[r2SCAN] Ba2 I1 Na1 O6 (Fm-3m, cubic) (remark: without LO-TO splitting): ω_max(Γ) = 721 cm⁻¹; vs measured: highest zone-centre phonon = 713 cm⁻¹ (powder, Raman)
[EAM (force field)] Ag1 Al5 (C2/m, monoclinic) (remark: without LO-TO splitting): ω_max(Γ) = 292 cm⁻¹
[rVV10] S4 Se6 Sn4 Ti1 (P3m1, trigonal), P = 2 GPa (remark: without LO-TO splitting): ω_max(Γ) = 314 cm⁻¹
[PET-OMat-S (machine-learned potential)] Al1 As2 Ga3 Sb2 (Pmm2, orthorhombic) (remark: without LO-TO splitting): ω_max(Γ) = 338 cm⁻¹
[PET-MAD-S 1.6 (machine-learned potential)] Ca2 H4 Pd1 (I4/mmm, tetragonal) (remark: without LO-TO splitting): ω_max(Γ) = 1788 cm⁻¹
[r2SCAN] Ba3 Ge1 O5 (I4/mcm, tetragonal) (remark: has imaginary modes; without LO-TO splitting): ω_max(Γ) = 754 cm⁻¹
[MACE-MPA-0 (machine-learned potential)] AgCd2GaS4 (Pmn21) (remark: without LO-TO splitting): ω_max(Γ) = 316 cm⁻¹
[r2SCAN] Mn1 Te1 (F-43m, cubic) (remark: without LO-TO splitting): ω_max(Γ) = 178 cm⁻¹; vs measured: Mn1 Te1 (F-43m): highest zone-centre phonon = 190 cm⁻¹ (film, 17 K, Raman scattering)